DFT results

PBEsol gives monoclinic AlNbO4 (space group P2/c, no. 13) (remark: without LO-TO splitting) a maximum zone-center phonon frequency (no LO-TO splitting) of 828 cm⁻¹.
HSE06 predicts that rhombohedral Mg2SeTe (space group R-3m, no. 166) (+0.5% uniaxial deformation along [1-100]) (remark: without LO-TO splitting) has a maximum zone-center phonon frequency (no LO-TO splitting) of 307 cm⁻¹.
r²SCAN gives tetragonal CuAgZnTiS4 (space group I-4, no. 82) (remark: without LO-TO splitting) a maximum zone-center phonon frequency (no LO-TO splitting) of 405 cm⁻¹.
r2SCAN+U predicts that hexagonal Zn2Co3O8 (space group P6_3mc, no. 186) (remark: without LO-TO splitting) has a maximum zone-center phonon frequency (no LO-TO splitting) of 746 cm⁻¹.
PBEsol predicts that cubic Ba2ZrSnO6 (space group Fm-3m, no. 225) (at p = 6 GPa) (remark: without LO-TO splitting) has a maximum zone-center phonon frequency (no LO-TO splitting) of 811 cm⁻¹.
r2SCAN+rVV10 predicts that hexagonal LaAu3(CN)6·3H2O (space group P6_3/mcm, no. 193) (remark: without LO-TO splitting) has a maximum zone-center phonon frequency (no LO-TO splitting) of 3660 cm⁻¹.
PBEsol gives monoclinic Ti4MoWC4 (space group Pm, no. 6) ((001) plane strained biaxially by -0.75%) (remark: without LO-TO splitting) a maximum zone-center phonon frequency (no LO-TO splitting) of 719 cm⁻¹.
GFN1-xTB (tight binding) predicts that monoclinic SiC (space group C2/m, no. 12) (remark: without LO-TO splitting) has a maximum zone-center phonon frequency (no LO-TO splitting) of 872 cm⁻¹. As measured, SiC (3C (zinc blende), F-43m) has a highest zone-centre phonon of 797.5 cm⁻¹ (292 K, FTIR reflectance).
r²SCAN predicts that orthorhombic MgZnPtO4 (space group Imma, no. 74) (remark: without LO-TO splitting) has a maximum zone-center phonon frequency (no LO-TO splitting) of 649 cm⁻¹.
r²SCAN gives glaserite-type Cs3NaMo2O8 (remark: without LO-TO splitting) a maximum zone-center phonon frequency (no LO-TO splitting) of 910 cm⁻¹.
PBEsol gives monoclinic Y6C3Se2S (space group C2/m, no. 12) ((001) biaxial strain, ε∥ = +1.5%, ε⊥ = 0) (remark: without LO-TO splitting) a maximum zone-center phonon frequency (no LO-TO splitting) of 437 cm⁻¹.
PBEsol gives ZrMo2O8 (space group C2/c) (remark: without LO-TO splitting) a maximum zone-center phonon frequency (no LO-TO splitting) of 1004 cm⁻¹.
r²SCAN gives orthorhombic TmRuSi (space group Pnma, no. 62) (remark: without LO-TO splitting) a maximum zone-center phonon frequency (no LO-TO splitting) of 359 cm⁻¹.
r²SCAN gives monoclinic BeZnHgTe3 (space group Cc, no. 9) (remark: without LO-TO splitting) a maximum zone-center phonon frequency (no LO-TO splitting) of 438 cm⁻¹.
MACE-MPA-0 (machine-learned potential) gives NiAuSn (space group I4/mmm) (remark: without LO-TO splitting) a maximum zone-center phonon frequency (no LO-TO splitting) of 162 cm⁻¹.
r²SCAN gives orthorhombic DyAgSe2 (space group P2_12_12_1, no. 19) (remark: without LO-TO splitting) a maximum zone-center phonon frequency (no LO-TO splitting) of 207 cm⁻¹.
PBEsol predicts that rhombohedral BaSrF2 (space group R-3m, no. 166) (remark: without LO-TO splitting) has a maximum zone-center phonon frequency (no LO-TO splitting) of 281 cm⁻¹.
PET-OMat-S (machine-learned potential) predicts that tetragonal Au5SiP (space group P4/mmm, no. 123) (remark: without LO-TO splitting) has a maximum zone-center phonon frequency (no LO-TO splitting) of 202 cm⁻¹.
r2SCAN+U predicts that Ba2FeO4 (space group Pnma) (remark: has imaginary modes; without LO-TO splitting) has a maximum zone-center phonon frequency (no LO-TO splitting) of 718 cm⁻¹.
HISS gives tetragonal CaIrRuGe2 (space group I-4m2, no. 119) (in the unit cell of CaCoRuGe2) (remark: without LO-TO splitting) a maximum zone-center phonon frequency (no LO-TO splitting) of 307 cm⁻¹.
HSE06 predicts that orthorhombic HZnOF (space group Pnma, no. 62) (sheared by +1.5% between the [100] and [010] axes) (remark: without LO-TO splitting) has a maximum zone-center phonon frequency (no LO-TO splitting) of 3743 cm⁻¹.
PBEsol predicts that tetragonal NbNiSi (space group P4/nmm, no. 129) (remark: without LO-TO splitting) has a maximum zone-center phonon frequency (no LO-TO splitting) of 410 cm⁻¹.
PBEsol gives RhPS (space group P213) (remark: without LO-TO splitting) a maximum zone-center phonon frequency (no LO-TO splitting) of 458 cm⁻¹.
r²SCAN predicts that orthorhombic CoAsS (space group Pmn2_1, no. 31) (sheared by +1.2% between the [010] and [001] axes) (remark: without LO-TO splitting) has a maximum zone-center phonon frequency (no LO-TO splitting) of 391 cm⁻¹.